DFT results

Crystal  Symmetry  Case  Theory  Remark  Result  lab value
KLiNiC2  #8  -  r2SCAN+rVV10  -  volume 19.6 Å³ per atom  -
monoclinic Sr2CdWO6  -  -  GW (G0W0 from r2SCAN)  -  calculated band gap 5.14 eV  -
Na2TlGdCl6  #148  -  r2SCAN+rVV10  the magnetic order is undecided  largest atomic moment 6.94 μB; magnetisation 0.28 T; lead of parallel spins over the best other order 0.0 meV per magnetic atom  -
ScInTeSe  R3m  -  r2SCAN+rVV10  -  volume 27.6 Å³ per atom  -
Ni2ZrAl  #194  -  r²SCAN  -  net moment 0.00 μB per atom  -
Mg2PdAg  Fm-3m  -  PBEsol  -  calculated band gap 0.00 eV  -
NaPaPt4  #216  -  r²SCAN  -  net moment 0.00 μB per atom  -
titanite-type CaAlTaO5  -  -  r²SCAN  -  electronic permittivity 3.66; lowest optical vibration at Γ 44 cm⁻¹; highest vibration at Γ, with the longitudinal shift 945 cm⁻¹; lowest polar vibration 59 cm⁻¹; static birefringence 4.03  -
CoTaTe2  P21/c  compare: structure  PBEsol  -  volume in PBEsol 21.80 Å³ per atom; formation energy in PBEsol -0.350 eV per atom; largest moment on an atom in PBEsol 0.00 μB  volume = 22.21 Å³/atom (298 K, diffraction)
WTaCSi  #156  -  r²SCAN  -  calculated band gap 0.00 eV  -
Ac3SbSe3  #161  -  HSE06  -  calculated least direct gap 1.31 eV  -
Si2N  #136  -  PBEsol  -  lowest optical phonon at the zone centre (negative if imaginary) -77.52 cm⁻¹  -
CuCr3O6  #146  transition: Curie  r2SCAN linear response, Monte Carlo  -  Curie temperature by linear response 497 K  -
MgTaO(PO4)F2  #64  -  r²SCAN  without LO-TO splitting  top optical phonon 1141 cm⁻¹  -
TlGaPAs  #160  -  LDA  -  calculated band gap 0.00 eV  -
MgCuAs  #129  -  r2SCAN+rVV10  -  density 5.55 g/cm³; energy above competing phases 14 meV/atom; cohesive energy 3.43 eV/atom  -
MgIn2Te3  #71  -  linear response in PBEsol  -  electron-phonon coupling λ 0.44  -
InTeBr  #58  -  r2SCAN+rVV10  -  density 5.21 g/cm³; energy above competing phases -13 meV/atom; cohesive energy 2.90 eV/atom  -
CoTaF6  #225  -  r2SCAN+U  -  calculated least direct gap 1.05 eV  -
MnCrSbO6  #149  -  r²SCAN  -  density 5.89 g/cm³; cohesive energy 4.81 eV/atom  -
TiP2O6F2  #164  -  HSE06  -  calculated least direct gap 4.03 eV  -
zinc-blende aluminium phosphide  #216  uniaxial [001] strain of +1%  PBEsol  -  mean electron mass 0.32 electron masses  -
Rb2NbBr6Cl  #227  -  r²SCAN  -  energy of formation -1.45 eV per atom  -
Cs2CaH4  #139  -  HSE06  -  calculated least direct gap 4.08 eV  -
SrHgPb  #194  -  r²SCAN  -  width of the hyperbolic range of photon energy 0.00 eV; chroma C* 8; lightness L* 82; redness a* 2; yellowness b* 8; least plasma energy over polarisations 1.16 eV  -
CsMnCrF6  #216  -  PBE  -  largest atomic moment 4.21 μB; magnetisation 0.65 T; lead of parallel spins over the best other order 11 meV per magnetic atom  -
SrMgP2Se6  Pc  -  r2SCAN+rVV10  -  net moment 0.00 μB per atom  -
TiFeRu2  #225  -  r²SCAN  -  density 9.21 g/cm³; energy above competing phases 43 meV/atom; cohesive energy 5.86 eV/atom; states at Fermi level 0.80 per eV per atom  -
CaBe2P2  #164  -  PBEsol  -  lowest optical phonon at the zone centre (negative if imaginary) 139.7 cm⁻¹; mean lattice thermal conductivity at 300 K 23.92 W/(m K); lattice thermal conductivity across the c axis at 300 K 27.62 W/(m K); lattice thermal conductivity along the c axis at 300 K 16.52 W/(m K); mean lattice thermal conductivity at 300 K with a single isotope of each element 24.60 W/(m K)  -
CaMgZnAs2  P3m1  -  r²SCAN  -  net moment 0.00 μB per atom  -
TiVSi4  #38  (010) biaxial strain, ε = +1.2%  PET-OMat-S (machine-learned potential)  -  volume 13.9 Å³ per atom  -
SmHgIn6  #123  -  r²SCAN  -  volume 25.5 Å³ per atom  -